[DFT (LDA)] trigonal Se, Te(Se) center, 1 out of 27 (remark: doubtful: it includes the strain energy of another functional's geometry): energy of substitution = 0.04 eV
[DFT (LDA)] C (R-3m), nanosheet, 1 layer thick: cleavage energy E_cl = 0.14 J/m2
[HSE06@PBE] Nb2YLaO8 (C2): calculated largest eigenvalue gap in the neighborhood of the Fermi level = 5.542 eV, calculated energy of the lowest unoccupied state relative to the highest occupied state = 5.542 eV
[phonons alone in r2SCAN, at 300 K] BiLi (P4/mmm): electron MFP at 300 K from r²SCAN = 8.1 nm
[r2SCAN+U] CoTlF6 (P-1): theoretical density = 5.80 g/cm^3, energy above the lowest-energy combination of other phases = 22 meV/atom
[DFT (r2SCAN)] Ta2MoN3 (P-6m2): bulk modulus K = 358 GPa
[DFT (r2SCAN)] CaWO4 (I41/a): effective hole mass m_h* along the direction of largest mass = 18.61 mₑ, energy separation between the highest and second-highest valence bands at the VBM k-point = 0.00 eV, closest approach in energy of the next band to the lowest conduction band in the vicinity of the CBM = 0.16 eV, minimum splitting between the top two valence bands near the VBM = 0.00 eV
[DD-r2SCANH with spin-orbit coupling] CsAs4O6Cl (P6/mmm): calculated band gap E_g = 6.02 eV
[r2SCAN+U] NiF3 (Imma): theoretical density = 3.20 g/cm^3, energy above the lowest-energy combination of other phases = 37 meV/atom, electronic density of states at the Fermi level N(E_F) = 0.11 per eV per atom
[rVV10] GaInS2 (P6_3mc), nanosheet, 3 ML: cleavage energy E_cl = 0.32 J/m2
[DFT (r2SCAN)] NaOH·H2O (Pna21): magnetic moment per atom = 0.00 μB/atom
[r2SCAN+rVV10] Cr2Rb2O7 (C2/c): cell volume per atom = 17.0 A^3/atom; vs experiment: volume 17.69 Å³/atom (diffraction)
[DFT-PBEsol] SiRuGe (P4/nmm): softest optical mode frequency at q = 0 (negative if unstable) = 116.3 cm-1, phonon-limited in-plane resistivity ρ_ab at 300 K = 37.02 micro-ohm cm, phonon resistivity ρ_ph parallel to c at T = 300 K = 21.71 micro-ohm cm, electron-phonon coupling constant λ = 0.305, electron mean free path at 300 K = 9.483 nm
[HSE06 under pressure (with r2SCAN's cells and pressures)] CsNaTe (P4/nmm): volume deformation potential a_V of the HSE06 gap = -3.10 eV, dE_g/d ln V of the lowest direct gap (HSE06) = -3.49 eV
[r2SCAN+rVV10, averaged at 300 K] NaCdO2H (Cmcm): direction-averaged hole mass = 0.76 mₑ
[DFT-PBEsol] Al2Ca3Si2 (Immm): cell volume per atom = 23.8 A^3/atom; vs experiment: volume 23.85 Å³/atom (diffraction)
[DFT-PBEsol] RbTlS (C2/m): mean sound velocity (Debye average) = 1.20 km/s, fastest elastic wave speed in any crystal direction = 2.71 km/s, slowest speed of sound in any crystal direction = 0.66 km/s, polycrystalline specific acoustic impedance ρv_L = 9.8 MRayl, κ_min (Cahill, 300 K) = 0.22 W m⁻¹ K⁻¹
[DFT-PBE] KSnSb (P63mc): calculated E_g (direct) = 0.38 eV
[diffusion Monte Carlo on cohesion (with LDA's fixed nodes, against r2SCAN+rVV10)] Be3As2 (Ia-3): DMC correction to the cohesive energy = -0.40 eV atom⁻¹
[DFT (r2SCAN)] rock salt RbBr: theoretical density = 3.31 g/cm^3, energy of cohesion = 3.03 eV atom⁻¹; vs experiment: density 3.35 g/cm³ (face-centred cubic), cohesive energy 3.07 eV per atom (298 K)
[r2SCAN+rVV10] NbTlI6 (R-3): theoretical density = 5.45 g/cm^3, energy above the lowest-energy combination of other phases = 44 meV/atom, energy of cohesion = 2.76 eV atom⁻¹
[r2SCAN+rVV10] 3R-TaSe2 (R3m) (remark: the magnetic order is undecided): magnitude of the spin polarisation of the Fermi-level density of states = 40 %
[r2SCAN, on the structure from r2SCAN, of the electrons alone] TaO2 (P2_1/c): refractive index n (r2SCAN) = 3.222, Δn (r2SCAN) = 0.525
[r2SCAN+rVV10] CdSiP2 (Pca2_1): theoretical density = 3.99 g/cm^3, energy above the lowest-energy combination of other phases = -81 meV/atom, energy of cohesion = 3.59 eV atom⁻¹; vs experiment: CdSiP2 (chalcopyrite, I-42d): density 4 g/cm³
[DFT (r2SCAN)] ZrICl (C2/m): electron effective mass = 1.26 mₑ
[hybrid DFT (HSE06)] AlBN2 (Amm2), at 1 GPa: calculated direct gap E_g,dir = 4.049 eV
[PET-OMAD-S+D3(BJ) (machine-learned potential)] berndtite (SnS2) (P-3m1), nanosheet, 2 ML: cleavage energy E_cl = 0.52 J/m2
[DFT (r2SCAN)] SrNI (C2/m): theoretical density = 4.27 g/cm^3, energy above the lowest-energy combination of other phases = 92 meV/atom, energy of cohesion = 3.81 eV atom⁻¹, electronic density of states at the Fermi level N(E_F) = 0.24 per eV per atom
[a calculation of effective masses (r2SCAN on HSE06's structure, without spin-orbit coupling)] BiNbO4 (C2/c): m_h* along the lightest direction = 0.546 mₑ, effective hole mass m_h* along the direction of largest mass = 4.467 mₑ, energy separation between the highest and second-highest valence bands at the VBM k-point = 0.70 eV
[DFT-PBE] Al3SbAs2 (P3m1), in the unit cell of Ga3SbAs2: softest optical mode frequency at q = 0 (negative if unstable) = 54.33 cm-1
[SevenNet-0+D3(BJ) (machine-learned potential)] Li8SiGeO8 (Amm2): bulk modulus K = 89 GPa
[DFT (r2SCAN)] Ir3Fe (Pm-3m): theoretical density = 19.05 g/cm^3, energy above the lowest-energy combination of other phases = 31 meV/atom, energy of cohesion = 6.59 eV atom⁻¹, electronic density of states at the Fermi level N(E_F) = 0.93 per eV per atom; vs experiment: density 19.3 g/cm³ (chengdeite, X-ray density)